According to r²SCAN, monoclinic HfMnNaS4 [No. 8] has an energy above hull of 35 meV/atom, a cohesive energy of 4.63 eV/atom, a states at Fermi level of 0.18 per eV per atom, an unenhanced Sommerfeld coefficient of 2.94 mJ/(mol K²), a density of 4.12 g/cm³ and a formation energy with spin-orbit coupling of -1.415 eV/atom.
According to r²SCAN, monoclinic Zn4Au2Hf3 [No. 12] has an energy above hull of 30 meV/atom, a cohesive energy of 3.91 eV/atom, a states at Fermi level of 0.63 per eV per atom, an unenhanced Sommerfeld coefficient of 13.23 mJ/(mol K²), a density of 12.86 g/cm³ and a formation energy with spin-orbit coupling of -0.400 eV/atom.
According to PET-MAD, harmonic, at constant volume, on a structure that the potential relaxed and DFT didn't, orthorhombic Ag2NiZr [No. 63] has a harmonic heat capacity at 298 K by a learned potential of 96.0 J/(mol K).
According to PBEsol+DMFT, rhombohedral Al3Ni2CoRu2 [No. 160] has an electronic heat capacity coefficient γ of 93.04 mJ/(mol K²).
According to r²SCAN, Ag2GaAlO4 [P-3m1] has a vibrational entropy (50 K) of 12.0 J/(mol K), a vibrational entropy (100 K) of 41.6 J/(mol K), a vibrational entropy (200 K) of 104.0 J/(mol K), a vibrational entropy (298 K) of 158.4 J/(mol K), a vibrational entropy (600 K) of 278.4 J/(mol K) and a vibrational entropy (1000 K) of 375.2 J/(mol K).
According to r²SCAN, HfV2Mo [Immm] has an energy above hull of 148 meV/atom, a cohesive energy of 5.29 eV/atom, a states at Fermi level of 1.02 per eV per atom, an unenhanced Sommerfeld coefficient of 9.64 mJ/(mol K²), a density of 9.51 g/cm³ and a formation energy with spin-orbit coupling of 0.035 eV/atom.
According to r²SCAN, orthorhombic Mo9Se11 [No. 63] has an energy above hull of 60 meV/atom, a cohesive energy of 4.48 eV/atom, a states at Fermi level of 0.55 per eV per atom, an unenhanced Sommerfeld coefficient of 26.0 mJ/(mol K²) and a density of 6.45 g/cm³.
At the r²SCAN+rVV10 level, Pt5IrSe12 [C2/m] shows an energy above hull of 14 meV/atom, a cohesive energy of 4.35 eV/atom, a states at Fermi level of 0.22 per eV per atom, an unenhanced Sommerfeld coefficient of 9.2 mJ/(mol K²), a density of 9.17 g/cm³ and a formation energy with spin-orbit coupling of -0.418 eV/atom.
At the r²SCAN+rVV10 level, a-Si-B-O-N (cation ratio Si:B = 66:34, N/(N+O) = 0.59) (remark: a learned potential made the glass) shows a vibrational entropy at 300 K of 1.26 k_B per atom and a zero-point energy of 118 meV/atom.
At the r²SCAN level, tetragonal ZnFeMn [No. 107] shows an energy above hull of 79 meV/atom, a cohesive energy of 3.12 eV/atom, a states at Fermi level of 0.42 per eV per atom, an unenhanced Sommerfeld coefficient of 3.00 mJ/(mol K²) and a density of 7.32 g/cm³.
At the r²SCAN level, cubic GaCoNb6 [No. 200] shows an energy above hull of 47 meV/atom, a cohesive energy of 5.90 eV/atom, a states at Fermi level of 1.00 per eV per atom, an unenhanced Sommerfeld coefficient of 18.96 mJ/(mol K²) and a density of 8.51 g/cm³.
According to r²SCAN, orthorhombic ordered Ta0.0625Nb0.9375 [No. 65] has an energy above hull of 1 meV/atom, a cohesive energy of 6.53 eV/atom, a states at Fermi level of 1.37 per eV per atom, an unenhanced Sommerfeld coefficient of 3.23 mJ/(mol K²), a density of 9.07 g/cm³ and a formation energy with spin-orbit coupling of -0.001 eV/atom.
According to PBEsol+DMFT, orthorhombic Ni5Li [No. 65] has an electronic heat capacity coefficient γ of 86.34 mJ/(mol K²).
According to r²SCAN, harmonic, monoclinic Ti2Sc2O7 [No. 12] has a ratio of the lowest phonon gap's upper edge to its lower (1 if there is no gap) by r2SCAN of 1.02, a zero-point energy by r2SCAN of 72.0 meV per atom and a vibrational entropy at 298 K by r2SCAN of 194 J/(mol K).
At the r²SCAN level, orthorhombic Cr3WB2 [No. 42] shows an energy above hull of 106 meV/atom, a cohesive energy of 5.33 eV/atom, a states at Fermi level of 0.73 per eV per atom, an unenhanced Sommerfeld coefficient of 10.26 mJ/(mol K²), a density of 9.81 g/cm³ and a formation energy with spin-orbit coupling of -0.186 eV/atom.
According to PBEsol+DMFT, L11 PdAg [R-3m] has an electronic heat capacity coefficient γ of 1.232 mJ/(mol K²).
According to PBEsol+DMFT, orthorhombic Bi2Pd4InSb [No. 44] has an electronic heat capacity coefficient γ of 7.552 mJ/(mol K²).
According to PBEsol with the coupling to phonons, orthorhombic platinum monogermanide has a Sommerfeld coefficient γ of 1.55 mJ/(mol K²). Measurements on it find a Sommerfeld coefficient of 1.39 mJ/(mol K²) (below 6 K, from the heat capacity, on a polycrystal).
According to r²SCAN, hexagonal lithium cadmium borate (LiCdBO3) has a vibrational entropy (50 K) of 9.0 J/(mol K), a vibrational entropy (100 K) of 28.2 J/(mol K), a vibrational entropy (200 K) of 69.0 J/(mol K), a vibrational entropy (298 K) of 104.4 J/(mol K), a vibrational entropy (600 K) of 185.4 J/(mol K) and a vibrational entropy (1000 K) of 255.0 J/(mol K).
According to PBEsol+DMFT, HfMoSn2Se8 [C2/m] (-2.25% biaxial strain in the (010) plane, other dimensions held) has an electronic heat capacity coefficient γ of 34.52 mJ/(mol K²).
According to r²SCAN, cubic PtMoTiHf [No. 216] has an energy above hull of 52 meV/atom, a cohesive energy of 6.25 eV/atom, a states at Fermi level of 0.37 per eV per atom, an unenhanced Sommerfeld coefficient of 3.52 mJ/(mol K²), a density of 12.94 g/cm³ and a formation energy with spin-orbit coupling of -0.664 eV/atom.
According to r²SCAN, orthorhombic BiPd3P [No. 62] has an energy above hull of 63 meV/atom, a cohesive energy of 3.95 eV/atom, a states at Fermi level of 0.45 per eV per atom, an unenhanced Sommerfeld coefficient of 5.35 mJ/(mol K²), a density of 10.6 g/cm³ and a formation energy with spin-orbit coupling of -0.333 eV/atom.
According to r²SCAN, hexagonal vanadium diboride (VB2) has an energy above hull of 0.0 meV/atom, a cohesive energy of 6.46 eV/atom, a states at Fermi level of 0.39 per eV per atom, an unenhanced Sommerfeld coefficient of 2.79 mJ/(mol K²) and a density of 5.18 g/cm³. When VB2 (P6/mmm) is measured, the cohesive energy is 6.43 eV per atom (hexagonal, atomization energy from thermochemical data at 298 K), the Sommerfeld coefficient is 3.99 mJ/(mol K²) (from the heat capacity, on a strongly textured, nearly single-crystalline sample) and the density is 5.1 g/cm³ (AlB2 type, X-ray density).
According to r²SCAN+rVV10, tetragonal AuBa2Sb [No. 123] has an energy above hull of 111 meV/atom, a cohesive energy of 3.77 eV/atom, a states at Fermi level of 0.31 per eV per atom, an unenhanced Sommerfeld coefficient of 2.88 mJ/(mol K²), a density of 7.13 g/cm³ and a formation energy with spin-orbit coupling of -0.989 eV/atom.